First-principles data

Within DFT (r2SCAN), Th3SnN [Pm-3m] is found to have a shear modulus of 35 GPa and an E of 94 GPa.
Within DFT-PBEsol, Ag1 Cu2 Ni1 [#123] is found to have a lowest zone-center optical phonon frequency (negative if imaginary) of 130.8 cm⁻¹, a phonon-limited basal-plane resistivity at room temperature of 3.290 μΩ-cm, a phonon resistivity ρ<sub>ph</sub> parallel to c at room temperature of 2.996 μΩ-cm, a λ<sub>e</sub>-ph of 0.099 and an electron mean free path λ (300 K) of 29.81 nm.
Within PBEsol+DMFT at 600 K, paramagnetic, Bi1 La1 Mn2 O6 [#155] (double counting: following, kelvin: 600) is found to have a charge gap of the paramagnetic DMFT solution of 0.0 eV, a largest dynamically screened local magnetic moment along a single axis in the paramagnetic phase (DMFT) of 3.9 μB and a max. local √⟨m_z²⟩ (DMFT) of 3.99 μB.
N2 Si1 Zn1 [#156] was studied in DFT-PBEsol (remark: doubtful), where its low-frequency dielectric constant equals 10.5.
Cu1 Pd1 Sn2 [#51] was studied in DFT-PBE, where its D<sub>calc</sub> equals 8.412 g cm⁻³, its mean nearest-neighbour distance equals 2.727 angstrom, its unit-cell edge length a equals 5.452 angstrom, its lattice constant b equals 4.128 angstrom, its cell parameter along the c axis equals 7.147 angstrom and its average distance from Pd to its 8 nearest neighbors equals 2.752 angstrom.
Within DFT-PBE, Pb2BrF3 [P-3m1] is found to have a magnetic moment per atom of 0.00 Bohr magnetons per atom.
Within hybrid DFT (HSE06), B2 Na1 O6 Sb1 [#148] is found to have a computed E<sub>g</sub>^dir of 5.98 eV and a computed band gap with SOC of 5.66 eV.
body-centered cubic Rb (+2.4% (111) biaxial strain, out-of-plane dimension fixed) was studied in DFT-PBEsol, where its mean nearest-neighbour distance equals 4.826 angstrom, its d<sub>min</sub>(Rb–first shell) equals 4.826 angstrom and its longest Rb–X distance (X = first-shell neighbor) equals 4.929 angstrom.
Within DFT-PBEsol, ordered GaP<sub>0.5</sub>As<sub>0.25</sub>Sb<sub>0.25</sub> [#82] is found to have a unit-cell edge length a of 5.663 angstrom, a cell parameter along the c axis of 11.27 angstrom, a D<sub>calc</sub> of 4.938 g cm⁻³, a mean nearest-neighbour distance of 2.406 angstrom and an average distance from Ga to its 4 nearest neighbors of 2.452 angstrom.
Al2 C2 Ti1 W3 [#156] was studied in DFT (r2SCAN), where its elastic constant C<sub>33</sub> equals 345.1 GPa, its elastic constant C<sub>44</sub> equals 153.1 GPa, its Poisson's ratio ν<sub>H</sub> in the Hill approximation equals 0.253, its polycrystalline longitudinal elastic wave velocity v<sub>l</sub> equals 5.812 km s⁻¹, its polycrystalline shear wave velocity equals 3.341 km s⁻¹ and its elastic Debye temperature θ<sub>D</sub> equals 467.1 K.
A sheet of ordered Sn<sub>0.5</sub>Ge<sub>0.5</sub>SSe [#6] (2 monolayers) was studied in PBE+D3(BJ), where its cleaving energy equals 0.37 J/m^2.
Within DFT (r2SCAN), Dy1 Mg1 Pd2 [#225] is found to have a D<sub>calc</sub> of 8.83 g cm⁻³, an energy relative to competing phases of 29 meV per atom and a total DOS at the Fermi energy of 0.48 per eV per atom.
Within DFT (LDA), ordered Al<sub>0.375</sub>Ga<sub>0.625</sub>As [#8] is found to have an atomic volume of 22.3 Å^3/atom.
F4 Ge1 Sr1 [#63] was studied in DFT (r2SCAN), where its atomic volume equals 15.8 Å^3/atom.
Within a learned potential, Al1 Zn1 [#129] is found to have a ML-potential energy change for the most favourable interchange of two atoms (ML-relaxed cells, not DFT-relaxed) of 0.08 eV and an energy above the parent crystal of the most favorable other chemical ordering, from a machine-learning interatomic potential in cells optimized by it and not by DFT (smallest cells, or any if clearly below the parent) of 1 meV per atom.
Within DFT (r2SCAN), MnNb4N5 [R-3m] is found to have a D<sub>calc</sub> of 7.84 g cm⁻³, an energy relative to competing phases of 11 meV per atom, a cohesion energy of 6.47 eV atom⁻¹ and a total DOS at the Fermi energy of 0.15 per eV per atom.
Within LAK, ordered ZnS<sub>0.5</sub>Te<sub>0.5</sub> [#115] is found to have an atomic volume of 25.0 Å^3/atom.
Within DFT-PBE, RuRhAgCu [F-43m] (on the lattice of RuRhAgAl) is found to have a magnetic moment per atom of 0.37 Bohr magnetons per atom.
Al2 Ba3 Sn2 [#71] was studied in DFT (r2SCAN), where its D<sub>calc</sub> equals 4.62 g cm⁻³, its energy relative to competing phases equals -12 meV per atom, its cohesion energy equals 3.47 eV atom⁻¹ and its total DOS at the Fermi energy equals 0.35 per eV per atom.
B2 Ni1 Ti3 [#47] was studied in DFT-PBE, where its magnetic moment per atom equals 0.00 Bohr magnetons per atom.
Within DFT-PBEsol, SiGe [P-6m2] is found to have a G<sub>H</sub> of 56.19 GPa, a VRH-averaged elastic modulus E of 137.1 GPa, an elastic constant C<sub>11</sub> of 167.7 GPa, an elastic constant C<sub>12</sub> of 45.79 GPa and an elastic constant C<sub>13</sub> of 29.48 GPa.
Within Boltzmann equation in r2SCAN+D4, Br2 Ge1 La2 [#166] (temperature: 300) is found to have an average lattice thermal conductivity at room temperature from the Boltzmann transport equation with r2SCAN of 4.11 W/mK.
Within DFT (r2SCAN), Li2 Ni5 Si3 [#166] is found to have an incompressibility of 164 GPa.
Within r2SCAN+rVV10, Ba1 Ta1 Te3 [#194] is found to have a fraction of incident solar radiation absorbed by a flat surface of 63 %, a −Re(ε)/Im(ε) at a wavelength of 633 nm of 0.00, an optical reflectivity at a wavelength of 633 nm of 34 %, a visible light transmittance of a film 10 nm thick of 48 % and an absolute reflectance anisotropy between polarizations at 633 nm of 16 points.
Within hybrid DFT (HSE06), Bi1 K1 Na2 [#225] is found to have a computed E<sub>g</sub>^dir of 0.53 eV.
Within r2SCAN+rVV10, Cd2 In1 Li1 Te4 [#121] is found to have a largest principal effective mass of holes of 0.66 m₀, a vertical energy spacing from the valence band edge to the next band below of 0.01 eV, a minimum interband spacing to the next-higher band over near-edge electron states of 1.07 eV, a closest approach in energy of the top valence band to the next lower band around the VBM of 0.00 eV, a magnitude of the exchange splitting of the conduction band edge of 0.00 eV and a magnitude of the exchange splitting of the valence band edge of 0.00 eV.
Within PET-OMAD-S (machine-learned potential), Se2 Sn3 Te1 [#164] is found to have a lowest zone-center optical phonon frequency (negative if imaginary) of 28.37 cm⁻¹.
Within rev-vdW-DF2, a sheet of Bi1 Ge1 Sb1 Se4 (2L, θ = 180°, Se aligned over a deeper Se atom) is found to have a DOS within ~0.2 eV of E<sub>F</sub> of 0.124 states/eV per atom.
When In1 S1 (Pnnm) is measured, the density is 5.18 g/cm³. Within DFT-PBE, In1 S1 [#58] is found to have a D<sub>calc</sub> of 4.67 g cm⁻³ and a cohesion energy of 3.20 eV atom⁻¹.
Measurements on RbI (Fm-3m) find a volume of 49.47 Å³/atom (diffraction). Within DFT-PBEsol, rock-salt RbI [Fm-3m] is found to have an atomic volume of 48.6 Å^3/atom.
Within DFT (r2SCAN), ReZn [R-3m] is found to have an E<sub>form</sub> of 0.04 eV atom⁻¹.
Li1 P2 Se6 Y1 [#163] was studied in r2SCAN+D4, where its magnetic moment per atom equals 0.00 Bohr magnetons per atom.